First-principles data

## antiperovskite Sc3InN (Pm-3m), element: Sc
PBEsol, harmonic, at constant volume results
harmonic lattice specific heat at 298 K computed with the PBEsol functional: 108.5 J/(mol K)

## YRu2Si2 (I4/mmm, No. 139)
PBEsol, harmonic, at constant volume results
harmonic lattice specific heat at 298 K computed with the PBEsol functional: 109.5 J/(mol K)

## O3-NaScO2
PBEsol, harmonic results
upper bound over lower bound of the lowest phononic bandgap from DFT-PBEsol (taken as 1 without a gap): 1
ZPE (PBEsol): 60.3 meV per atom
phonon entropy at 298 K calculated with the PBEsol functional: 74.4 J/(mol K)
harmonic lattice specific heat at 298 K computed with the PBEsol functional: 80.4 J/(mol K)

## KCdI3 (Cmcm, No. 63), temperature: 300
PET-OMAD, anharmonic (SCPH), at 300 K (on a structure that the potential relaxed and DFT didn't) results
SCPH atomic volume at 300 K using a machine learning interatomic potential: 37.04 Å3/atom
SCPH vibrational entropy S_vib at 300 K (MLIP): 267.5 J/(mol K)

## HfTiMo (Imma, No. 74)
a learned potential, harmonic, on a structure that the potential relaxed and DFT didn't results
ω_upper/ω_lower of the lowest phonon gap (MLIP, 1 if none): 1
zero-point energy from a machine-learned potential: 28.0 meV per atom
S_vib (298 K, MLIP): 107.4 J/(mol K)

## rock-salt LiCl (Fm-3m, No. 225), pressurized to 7.5 GPa
GGA-PBE results
mean coefficient of linear thermal expansion at T = 300 K: 21.25 ppm/K
Grüneisen γ(300 K): 1.552
constant-pressure heat capacity (Cp) at 300 K: 45.36 J/(mol K)
S(298.15 K): 48.42 J/(mol K)
experiment: LiCl (Fm-3m) at ambient pressure: linear thermal expansion coefficient 44 10⁻⁶/K, Grüneisen parameter 1.82, heat capacity 47.99 J/(mol K) (298 K), standard entropy 59 J/(mol K) (298 K)

## Nb3V (Fm-3m, No. 225)
PET-OMAD-S (machine-learned potential) results
mean coefficient of linear thermal expansion at T = 300 K: 8.904 ppm/K
Grüneisen γ(300 K): 1.644
constant-pressure heat capacity (Cp) at 300 K: 96.76 J/(mol K)
S(298.15 K): 143.48 J/(mol K)

## K6HgTeSe3 (P63mc, No. 186), element: K
r²SCAN+rVV10, harmonic, at constant volume results
harmonic phonon specific heat C_ph at 298 K using the r2SCAN functional: 268 J/(mol K)

## Zn2Mn3O5 (Cm)
PET-OMat, quasi-harmonic to first order, at constant pressure, on a structure that the potential relaxed and DFT didn't results
C_p at 300 K (MLIP): 210 J/(mol K)

## niggliite (PtSn), pressurized to 4 GPa
GGA-PBEsol results
wavenumber of the lowest-lying optical phonon at the Brillouin zone centre (negative if imaginary): 83.42 1/cm
mean coefficient of linear thermal expansion at T = 300 K: 7.873 ppm/K
α_⊥c(300 K): 8.437 ppm/K
linear thermal expansion coefficient parallel to the c axis at 300 K: 6.747 ppm/K
Grüneisen γ(300 K): 1.901
constant-pressure heat capacity (Cp) at 300 K: 49.38 J/(mol K)
experiment: PtSn (P63/mmc) at ambient pressure: heat capacity 50.2 J/(mol K) (298.15 K)

## AlB2-type ScB2
GGA-PBEsol results
S(298.15 K): 33.39 J/(mol K)

## CsSnVO4 (P3m1, No. 156), temperature: 300
PET-OMAD, anharmonic (SCPH), at 300 K, on a structure that the potential relaxed and DFT didn't results
SCPH vibrational entropy S_vib at 300 K (MLIP): 216.3 J/(mol K)

## ZrSc3Ru4 (Im-3m, No. 229)
PET-OMAD-S (machine-learned potential) results
mean coefficient of linear thermal expansion at T = 300 K: 8.941 ppm/K
Grüneisen γ(300 K): 1.674
constant-pressure heat capacity (Cp) at 300 K: 189.20 J/(mol K)
S(298.15 K): 246.16 J/(mol K)

## RuCoNiAl3 (P4mm, No. 99)
GGA-PBEsol results
wavenumber of the lowest-lying optical phonon at the Brillouin zone centre (negative if imaginary): 140.0 1/cm
mean coefficient of linear thermal expansion at T = 300 K: 9.228 ppm/K
Grüneisen γ(300 K): 1.743
constant-pressure heat capacity (Cp) at 300 K: 135.06 J/(mol K)
S(298.15 K): 142.08 J/(mol K)

## ZrRe2 (Fd-3m, No. 227)
r²SCAN with the coupling to phonons results
electronic heat capacity coefficient γ_el (r2SCAN functional): 18.93 mJ/(mol K²)
experiment: ZrRe2 (P63/mmc): Sommerfeld coefficient 12.9 mJ/(mol K²) (at low temperatures, from the heat capacity, on a polycrystal)

## Ti2ReB2 (P4/mbm, No. 127)
PBEsol, quasi-harmonic to first order, at constant pressure results
isobaric heat capacity C_p at 300 K (PBEsol): 95.5 J/(mol K)

## NaCl-type SrS, pressurized to 2 GPa
PET-OMAD-S (machine-learned potential) results
mean coefficient of linear thermal expansion at T = 300 K: 11.76 ppm/K
Grüneisen γ(300 K): 1.403
constant-pressure heat capacity (Cp) at 300 K: 47.76 J/(mol K)
S(298.15 K): 66.60 J/(mol K)
experiment: SrS (Fm-3m) at ambient pressure: heat capacity 48.7 J/(mol K) (298 K); SrS (cubic, Fm-3m) at ambient pressure: standard entropy 68.2 J/(mol K) (298 K); SrS (rock salt, Fm-3m) at ambient pressure: linear thermal expansion coefficient 14 10⁻⁶/K (298 K)

## galena (PbS)
PET-OMAD-S (machine-learned potential) results
mean coefficient of linear thermal expansion at T = 300 K: 21.94 ppm/K
Grüneisen γ(300 K): 2.242
constant-pressure heat capacity (Cp) at 300 K: 50.58 J/(mol K)
S(298.15 K): 92.02 J/(mol K)
experiment: linear thermal expansion coefficient 20.3 10⁻⁶/K (300 K), Grüneisen parameter 2 (NaCl type), heat capacity 49.6 J/(mol K) (galena, 273 K), standard entropy 91.2 J/(mol K) (298.15 K, evaluated compilation)

## NaBa3SbO6 (R-3c), element: Sb
a learned potential, harmonic, on a structure that the potential relaxed and DFT didn't results
ω_upper/ω_lower of the lowest phonon gap (MLIP, 1 if none): 1.04
zero-point energy from a machine-learned potential: 51.6 meV per atom
S_vib (298 K, MLIP): 274 J/(mol K)
Sb phonon band center (MLIP): 239 1/cm
rms displacement of Sb along one axis at 298 K from a machine-learned potential: 0.060 angstrom

## WVN2 (P-6m2, No. 187)
PET-OMAD-S (machine-learned potential) results
wavenumber of the lowest-lying optical phonon at the Brillouin zone centre (negative if imaginary): 209.8 1/cm
mean coefficient of linear thermal expansion at T = 300 K: 5.254 ppm/K
α_⊥c(300 K): 4.591 ppm/K
linear thermal expansion coefficient parallel to the c axis at 300 K: 6.580 ppm/K
Grüneisen γ(300 K): 1.597
constant-pressure heat capacity (Cp) at 300 K: 74.80 J/(mol K)

## YbRhIn4 (Pmma, No. 51)
PBEsol, quasi-harmonic to first order, at constant pressure, with the electrons' part, if any results
isobaric heat capacity C_p at 300 K (PBEsol): 151.8 J/(mol K)

## Sn5Si3 (P-43m, No. 215)
GGA-PBEsol results
mean coefficient of linear thermal expansion at T = 300 K: 4.788 ppm/K
Grüneisen γ(300 K): 0.601
constant-pressure heat capacity (Cp) at 300 K: 183.92 J/(mol K)
S(298.15 K): 276.24 J/(mol K)

## WAs (I41md, No. 109)
PET-OMAD-S (machine-learned potential) results
wavenumber of the lowest-lying optical phonon at the Brillouin zone centre (negative if imaginary): 100.6 1/cm
mean coefficient of linear thermal expansion at T = 300 K: 6.330 ppm/K
Grüneisen γ(300 K): 1.645
constant-pressure heat capacity (Cp) at 300 K: 46.92 J/(mol K)
S(298.15 K): 65.18 J/(mol K)

## HfZr5Rh3 (Fmmm, No. 69)
PET-MAD, by thermodynamic integration results
melting point predicted by a universal machine-learning interatomic potential: 1032 K
ΔH_fus (uMLIP): 76.5 kJ/mol
solid-to-liquid volume change predicted by a foundation-model potential: 1.3 %

## ScInSi2O7 (C2, No. 5)
GGA-PBEsol results
average electronic part of the relative permittivity: 3.546
mean coefficient of linear thermal expansion at T = 300 K: 2.142 ppm/K
Grüneisen γ(300 K): 0.434
constant-pressure heat capacity (Cp) at 300 K: 187.4 J/(mol K)
S(298.15 K): 177.4 J/(mol K)
long-wavelength refractive index n_∞ averaged over polarisation directions: 1.883

## layered LiRhO2
PET-OMAD-S (machine-learned potential) results
wavenumber of the lowest-lying optical phonon at the Brillouin zone centre (negative if imaginary): 166.6 1/cm
mean coefficient of linear thermal expansion at T = 300 K: 13.59 ppm/K
α_⊥c(300 K): 15.95 ppm/K
linear thermal expansion coefficient parallel to the c axis at 300 K: 8.874 ppm/K
Grüneisen γ(300 K): 1.342
constant-pressure heat capacity (Cp) at 300 K: 79.12 J/(mol K)

## PmPd6Bi (Fm-3m)
PBEsol, harmonic results
upper bound over lower bound of the lowest phononic bandgap from DFT-PBEsol (taken as 1 without a gap): 1
ZPE (PBEsol): 20.9 meV per atom
phonon entropy at 298 K calculated with the PBEsol functional: 337.6 J/(mol K)
harmonic lattice specific heat at 298 K computed with the PBEsol functional: 194.4 J/(mol K)

## rock-salt BaSe (Fm-3m)
GGA-PBE results
mean coefficient of linear thermal expansion at T = 300 K: 15.48 ppm/K
Grüneisen γ(300 K): 1.516
constant-pressure heat capacity (Cp) at 300 K: 50.06 J/(mol K)
S(298.15 K): 93.52 J/(mol K)
experiment: standard entropy 90.8 J/(mol K) (B1, 298.15 K)

## LaNi2P2 (I4/mmm)
r²SCAN, quasi-harmonic to first order, at constant pressure, with the electrons' part, if any results
r2SCAN isobaric heat capacity at 300 K: 117.5 J/(mol K)

## KO (P63/mmc, No. 194)
GGA-PBEsol results
wavenumber of the lowest-lying optical phonon at the Brillouin zone centre (negative if imaginary): 80.77 1/cm
Grüneisen γ(300 K): 1.222
constant-pressure heat capacity (Cp) at 300 K: 2.742 k_B per atom
S(298.15 K): 3.807 k_B per atom
experiment: K2O2 (Cmce): heat capacity 110 J/(mol K) (298 K)

## LiPtAl2 (Fm-3m, No. 225)
PET-OMAD-S (machine-learned potential) results
wavenumber of the lowest-lying optical phonon at the Brillouin zone centre (negative if imaginary): 191.5 1/cm
mean coefficient of linear thermal expansion at T = 300 K: 12.33 ppm/K
Grüneisen γ(300 K): 1.714
constant-pressure heat capacity (Cp) at 300 K: 88.08 J/(mol K)
S(298.15 K): 101.84 J/(mol K)

## TiCuAl (I4mm, No. 107)
PET-OMAD-S (machine-learned potential) results
wavenumber of the lowest-lying optical phonon at the Brillouin zone centre (negative if imaginary): 179.5 1/cm
mean coefficient of linear thermal expansion at T = 300 K: 12.90 ppm/K
Grüneisen γ(300 K): 1.714
constant-pressure heat capacity (Cp) at 300 K: 69.60 J/(mol K)
S(298.15 K): 83.94 J/(mol K)